When Pt7Cu [Fm-3m] is calculated with r2SCAN, the volume per atom is 14.9 Å^3/atom. As measured, Pt7Cu (Fm-3m) has a volume of 14.77 Å³/atom (diffraction).
We ran r2SCAN+rVV10 on Cs2NiP [P-3m1] and found that its volume per atom is 32.9 Å^3/atom.